First-principles data

1T-NiTe2 (space group P-3m1) was studied in PBEsol+DMFT, where its electronic specific-heat coefficient γ equals 4.314 mJ/(mol K²). Measurements on it find a Sommerfeld coefficient of 5.7 mJ/(mol K²) (at low temperatures, from the heat capacity, on a single crystal).

Within PBEsol+DMFT, LaCo3Rh2 (space group Cmmm) is found to have an electronic specific-heat coefficient γ of 76.20 mJ/(mol K²).

Within PBEsol+DMFT, RuIrO4 (space group Cmmm) is found to have an electronic specific-heat coefficient γ of 11.208 mJ/(mol K²).

TiAlCu$_3$ (space group #166) (R$\bar{3}$m ordering, 37% unlike pairs) was studied in PBEsol+DMFT, where its electronic specific-heat coefficient γ equals 7.620 mJ/(mol K²).

Within PBEsol+DMFT, zinc-blende MnN (space group #216) is found to have an electronic specific-heat coefficient γ of 12.662 mJ/(mol K²).

Ni$_5$Tl (space group #65) was studied in PBEsol+DMFT, where its electronic specific-heat coefficient γ equals 56.424 mJ/(mol K²).

Within PBEsol+DMFT, TiNbWAg (space group Pmmm) is found to have an electronic specific-heat coefficient γ of 9.272 mJ/(mol K²).

Within PBEsol+DMFT, ZrPdGe (space group #62) is found to have an electronic specific-heat coefficient γ of 0.381 mJ/(mol K²).

The (100) surface plane of NiHfAs$_2$ (space group #129) (t$_{film}$ = 3.8 Å) was studied in PBEsol+DMFT, where its electronic specific-heat coefficient γ equals 12.092 mJ/(mol K²).

NbSi$_2$C$_3$ (space group #156) was studied in PBEsol+DMFT, where its electronic specific-heat coefficient γ equals 9.942 mJ/(mol K²).

Ta$_3$NbO$_5$ (space group #8) was studied in PBEsol+DMFT, where its electronic specific-heat coefficient γ equals 6.372 mJ/(mol K²).

Within PBEsol+DMFT, RhPtAl$_2$ (space group #65) is found to have an electronic specific-heat coefficient γ of 3.068 mJ/(mol K²).

Within PBEsol+DMFT, ZrTaCo$_4$ (space group #216) is found to have an electronic specific-heat coefficient γ of 31.476 mJ/(mol K²).

Within PBEsol+DMFT, Co$_4$Pt$_4$Ni (space group #139) is found to have an electronic specific-heat coefficient γ of 146.43 mJ/(mol K²).

V$_5$Se$_2$S$_2$ (space group #12) was studied in PBEsol+DMFT, where its electronic specific-heat coefficient γ equals 21.897 mJ/(mol K²).

FeS (space group #129) (+2% [100] uniaxial strain) was studied in PBEsol+DMFT, where its electronic specific-heat coefficient γ equals 3.330 mJ/(mol K²). Experiment gives FeS (P4/nmm) a Sommerfeld coefficient of 5.1 mJ/(mol K²) (at a low temperature, from the heat capacity, on a single crystal).

MoPt2-type VNi$_2$ was studied in PBEsol+DMFT, where its electronic specific-heat coefficient γ equals 8.598 mJ/(mol K²).

Ni$_2$B (space group #194) (in the Pt$_2$B lattice) was studied in PBEsol+DMFT, where its electronic specific-heat coefficient γ equals 5.778 mJ/(mol K²).

NbZrGe$_2$As$_2$ (space group #99) (in the HfZrGe$_2$As$_2$ lattice) was studied in PBEsol+DMFT, where its electronic specific-heat coefficient γ equals 3.924 mJ/(mol K²).

Within PBEsol+DMFT, ZrW3CrN5 (space group R3m) (on the lattice of ZrNb3CrN5) is found to have an electronic specific-heat coefficient γ of 7.03 mJ/(mol K²).

A15 Nb$_3$Te was studied in PBEsol+DMFT, where its electronic specific-heat coefficient γ equals 5.844 mJ/(mol K²).

TiAsSe$_4$ (space group #10) was studied in PBEsol+DMFT, where its electronic specific-heat coefficient γ equals 6.564 mJ/(mol K²).

TaRu3 (space group P63/mmc) was studied in PBEsol+DMFT, where its electronic specific-heat coefficient γ equals 14.704 mJ/(mol K²).

Within PBEsol+DMFT, ScNbSn (space group #129) (in the ScNbGe lattice) is found to have an electronic specific-heat coefficient γ of 8.565 mJ/(mol K²).

Ag$_2$CuAlSe$_4$ (space group #82) was studied in PBEsol+DMFT, where its electronic specific-heat coefficient γ equals 17.792 mJ/(mol K²).

Fe$_2$B (space group #140) (under 3 GPa pressure) was studied in PBEsol+DMFT, where its electronic specific-heat coefficient γ equals 34.74 mJ/(mol K²). In experiments on Fe2B (I4/mcm) at ambient pressure, the Sommerfeld coefficient is 10.641 mJ/(mol K²).

TiOsFeAl (space group #216) was studied in PBEsol+DMFT, where its electronic specific-heat coefficient γ equals 14.448 mJ/(mol K²).

HfTiSe$_2$Te$_2$ (space group #10) (+1% [010] uniaxial strain) was studied in PBEsol+DMFT, where its electronic specific-heat coefficient γ equals 3.696 mJ/(mol K²).

The (101) surface plane of Pt$_4$NiAg (space group #123) (t$_{film}$ = 10.7 Å) was studied in PBEsol+DMFT, where its electronic specific-heat coefficient γ equals 30.768 mJ/(mol K²).

Na$_2$AlNiO$_4$ (space group #10) was studied in PBEsol+DMFT (remark: not the ground state), where its electronic specific-heat coefficient γ equals 44.528 mJ/(mol K²).

Within PBEsol+DMFT, Mg5TiAl2 (space group C222) is found to have an electronic specific-heat coefficient γ of 20.624 mJ/(mol K²).

Ti$_6$VRh$_5$ (space group #65) was studied in PBEsol+DMFT, where its electronic specific-heat coefficient γ equals 26.46 mJ/(mol K²).